{"compound": "TaTi₃C₄", "space_group": "Pm3̄m", "method": "PBEsol", "volume per atom [Å³/atom]": 10.2}
{"compound": "LiCuGe", "space_group": "I41/amd", "method": "r2SCAN", "volume per atom [Å³/atom]": 14.2}
{"compound": "CaYAu₂", "space_group": "Fm3̄m", "method": "r2SCAN", "volume per atom [Å³/atom]": 23.0}
{"compound": "Si₃Ge₁₃", "space_group": "P3m1", "method": "PET-OMat-S (machine-learned potential)", "volume per atom [Å³/atom]": 23.1}
{"compound": "K2Ba2Pt", "space_group": "P-3m1", "method": "r2SCAN", "volume per atom [Å³/atom]": 57.2}
{"compound": "FePdSn₂O₆", "space_group": "Cmmm", "method": "r2SCAN+U", "volume per atom [Å³/atom]": 12.1}
{"compound": "powellite (calcium molybdenum oxide)", "method": "LDA", "volume per atom [Å³/atom]": 12.1, "experiment": "volume = 12.99 Å³/atom (298 K, diffraction)"}
{"compound": "Li₃B₁₃N₁₄", "space_group": "P1", "method": "r2SCANh", "volume per atom [Å³/atom]": 9.6}
{"compound": "K₃Al₂As₃", "space_group": "P2₁/m", "method": "r2SCAN+rVV10", "volume per atom [Å³/atom]": 27.2, "experiment": "volume = 27.73 Å³/atom (293 K, diffraction)"}
{"compound": "L12 Ag₃In", "method": "PET-OMAD-S (machine-learned potential)", "volume per atom [Å³/atom]": 17.8, "experiment": "volume = 17.79 Å³/atom (diffraction)"}
{"compound": "D022 VAl3", "space_group": "I4/mmm", "system": "-0.8% uniaxial strain along [110]", "method": "PBE", "volume per atom [Å³/atom]": 14.6}
{"compound": "Mg₂In₂Se₅", "space_group": "C2", "method": "r2SCAN+rVV10", "volume per atom [Å³/atom]": 27.8}
{"compound": "Zr₆ZnN", "space_group": "R3̄", "method": "r2SCAN", "volume per atom [Å³/atom]": 19.8}
{"compound": "InAl₃As₄", "space_group": "R3m", "method": "PBEsol", "volume per atom [Å³/atom]": 24.2}
{"compound": "Li4Zn5Si3", "space_group": "P3m1", "method": "r2SCAN+rVV10", "volume per atom [Å³/atom]": 14.8}
{"compound": "BaRhIn₂", "space_group": "Cmcm", "method": "r2SCAN", "volume per atom [Å³/atom]": 26.2}